First-principles data

HSE06 predicts that C₃Ta₂Ti [P4/nmm, no. 129] has a cell volume per atom of 10.7 Å³/atom. r²SCAN gives CuPd₂Zr [I4/mmm, no. 139] a cell volume per atom of 15.5 Å³/atom. AM05 gives CdZn3O4 [Amm2] a cell volume per atom of 13.6 Å³/atom. r²SCAN predicts that Cu₃NiSi₂Sr₂ [P3m1, no. 156] has a cell volume per atom of 19.2 Å³/atom. r²SCAN predicts that AsDy₁₅O₂₄ [P1, no. 1] has a cell volume per atom of 14.9 Å³/atom. r²SCAN predicts that Al₂AuCr [P4/mmm, no. 123] has a cell volume per atom of 15.0 Å³/atom. r²SCAN predicts that SeZn [R3m, no. 160] has a cell volume per atom of 22.8 Å³/atom. As measured, SeZn (F-43m) has a volume of 22.76 Å³/atom (diffraction). MACE-MPA-0 (machine-learned potential) gives Be2CdZnTe4 [P3m1] a cell volume per atom of 27.9 Å³/atom. AM05 gives NaCu2AsSe4 [P-42m] a cell volume per atom of 23.8 Å³/atom. r²SCAN predicts that Ca2InN [Cmcm] has a cell volume per atom of 22.0 Å³/atom. Experimentally, it has a volume of 22.16 Å³/atom (diffraction). PBEsol gives Ag₂As₃CuSr₃ [R32, no. 155] (at 4 GPa) a cell volume per atom of 22.2 Å³/atom. r²SCAN predicts that CoGa₄Gd₂Ge₂ [I4/mmm, no. 139] has a cell volume per atom of 18.7 Å³/atom. r²SCAN predicts that Ge₂In₃PdSc₃ [P-62m, no. 189] has a cell volume per atom of 20.0 Å³/atom. r²SCAN predicts that YMg2Au [Cmcm] has a cell volume per atom of 22.8 Å³/atom. r²SCAN+rVV10 predicts that pyroxene-type BiGaO₃ has a cell volume per atom of 13.7 Å³/atom. r²SCAN predicts that B₂F₈InNa [P-3, no. 147] has a cell volume per atom of 14.9 Å³/atom. MACE-MPA-0 (machine-learned potential) gives AgSe₃Sn₂ [C2/c, no. 15] a cell volume per atom of 24.9 Å³/atom. r²SCAN+rVV10 gives C₁₁H₁₄N₄O₉ [P2₁, no. 4] a cell volume per atom of 9.0 Å³/atom. r²SCAN gives MgGa2GeN4 [Pmm2] a cell volume per atom of 11.6 Å³/atom. r²SCAN+rVV10 predicts that FrRaNbSe4 [P21/m] has a cell volume per atom of 36.2 Å³/atom. HSE06 gives LaScSe2O2 [Aea2] a cell volume per atom of 18.7 Å³/atom. r²SCAN gives N₂Zr₅ [R-3m, no. 166] a cell volume per atom of 17.4 Å³/atom. LDA predicts that Ba₄O₃ [P-43m, no. 215] has a cell volume per atom of 29.6 Å³/atom. r²SCAN predicts that Au₅FePd₄ [C2/m, no. 12] has a cell volume per atom of 16.0 Å³/atom.